{"compound": "YbSiN2", "space_group": "P2_1/c, #14", "method": "r2SCAN meta-GGA", "atomic volume [Å³/atom]": 12.5}
{"compound": "4H-lead diiodide", "method": "HSE06 hybrid DFT", "high-frequency dielectric constant ε_∞": 5.48, "refractive index (RI)": 2.34, "double refraction": 0.301, "R (below E_g)": 0.161, "electronic polarizability [Å³ per formula unit]": 18.2, "measured": "PbI2 (P-3m1): electronic permittivity = 7.2 (single crystal, in the basal plane, 300 K, spectroscopic ellipsometry), refractive index = 2.7"}
{"compound": "Pt3GeSe5", "space_group": "Cm, #8", "method": "r²SCAN+rVV10", "net magnetic moment μ [μB per atom]": 0.00}
{"compound": "Bi3In5S12", "space_group": "C2/m", "system": "neutral S vacancy, site 4i at 0.19 0 0.35, S-rich", "method": "r2SCAN meta-GGA", "E_f (unrelaxed) [eV]": 2.10, "change in net magnetisation [Bohr magnetons]": 0.0}
{"compound": "β-tin(II) sulfide", "space_group": "Cmcm, #63", "method": "r²SCAN + SOC", "remark": "The undoped crystal's own electrons and holes change the coefficient by 10 μV/K or more up to 10¹⁸ per cm³ at 600 K and up to 10¹⁹ at 900 K, and the second set's often at heavier doping and lower temperature too. Those values hang on the gap, and on giving electrons and holes the same relaxation time. r2SCAN usually makes a gap too narrow. HSE06 gives these bands a gap of 0.55 eV", "undoped conductivity σ along lattice vector a divided by scattering time τ at 300 K [×10¹⁸ per Ω m s]": 0.0023, "undoped conductivity σ along lattice vector a divided by scattering time τ at 600 K [×10¹⁸ per Ω m s]": 0.12, "undoped conductivity σ along lattice vector a divided by scattering time τ at 900 K [×10¹⁸ per Ω m s]": 0.60, "intrinsic electrical conductivity in the b direction divided by the relaxation time at 300 K [×10¹⁸ per Ω m s]": 0.0040, "intrinsic electrical conductivity in the b direction divided by the relaxation time at 600 K [×10¹⁸ per Ω m s]": 0.24, "intrinsic electrical conductivity in the b direction divided by the relaxation time at 900 K [×10¹⁸ per Ω m s]": 1.3}
{"compound": "AgCuAl2Te4", "space_group": "I-4, #82", "method": "r²SCAN+rVV10", "mean onsite force constant of the silver atoms [N/m]": 59, "mean onsite force constant of the copper atoms [N/m]": 61, "mean onsite force constant of the aluminum atoms [N/m]": 135, "mean onsite force constant of the tellurium atoms [N/m]": 128}
{"compound": "CoNiSn6", "space_group": "R-3, #148", "method": "SevenNet-0 (machine-learned potential)", "single-crystal elastic constant C11 [GPa]": 57.31, "single-crystal elastic constant C12 [GPa]": 57.69, "single-crystal elastic constant C13 [GPa]": 46.16, "single-crystal elastic constant C33 [GPa]": 63.94, "single-crystal elastic constant C44 [GPa]": -70.12}
{"compound": "RbLiY2O4", "space_group": "Cmcm, #63", "method": "r2SCAN meta-GGA", "Bader volume averaged over Rb sites [Å^3]": 22.9, "Bader volume averaged over Li sites [Å^3]": 2.8, "Bader volume averaged over Y sites [Å^3]": 13.0, "Bader volume averaged over O sites [Å^3]": 16.2}
{"compound": "Y3MgCo8", "space_group": "R3m, #160", "method": "r2SCAN meta-GGA", "site-projected magnetic moment of Mg [Bohr magnetons]": -0.10}
{"compound": "Na2MnGaF8", "space_group": "Cmmm, #65", "method": "r²SCAN+U shifted to the HSE06 gap", "index of refraction for a-polarized light (589 nm)": 1.49, "refractive index at 589 nm for light polarized along b": 1.40, "refractive index n in the crystallographic c direction at λ = 589 nm": 1.45}
{"compound": "CsRb3Zn2Sn2", "space_group": "Pm, #6", "system": "Li-on-Zn substitution, site fraction 1/8", "method": "r2SCAN meta-GGA", "total spin moment per cell [Bohr magnetons]": 0.997, "largest single-site spin moment (m_max) [Bohr magnetons]": 0.098}
{"compound": "TeSe2", "space_group": "R-3m, #166", "method": "r²SCAN + SOC", "remark": "The undoped crystal's own electrons and holes change the coefficient by 10 μV/K or more up to 10¹⁹ per cm³ at 300 K, up to 10²⁰ at 600 K and up to 10²⁰ at 900 K, and the second set's often at heavier doping and lower temperature too. Those values, of which some even have their sign reversed, hang on the gap, and on giving electrons and holes the same relaxation time. r2SCAN usually makes a gap too narrow. HSE06 gives these bands a gap of 0.32 eV", "S (undoped, τ ∝ 1/DOS, 300 K) [μV/K]": -266, "S (undoped, τ ∝ 1/DOS, 600 K) [μV/K]": -147, "S (undoped, τ ∝ 1/DOS, 900 K) [μV/K]": -105}
{"compound": "Ho3Al2", "space_group": "P4_2/mnm, #136", "method": "r2SCAN meta-GGA", "ρλ figure of merit along the worst transport axis [×10⁻¹⁶ Ω m²]": 58.8}
{"compound": "RbTi2Br6", "space_group": "C2/m, #12", "method": "r²SCAN+U+rVV10", "formation energy per atom [eV/atom]": -1.55}
{"compound": "SrCaAu4Sn2", "space_group": "R-3m, #166", "method": "r2SCAN meta-GGA", "per-atom electron population of the occupied Au(5d) states": 9.8, "occupied Au 5d band centre relative to E_F [eV]": -4.56, "per-atom electron population of the occupied Sn(5s) states": 1.7, "occupied Sn 5s band centre relative to E_F [eV]": -7.18, "per-atom electron population of the occupied Sn(5p) states": 3.2, "occupied Sn 5p band centre relative to E_F [eV]": -3.04}
{"compound": "zero-dimensional perovskite tetracesium lead hexabromide", "method": "r²SCAN+rVV10", "specific heat c_v at 298 K [kJ/(kg K)]": 0.223}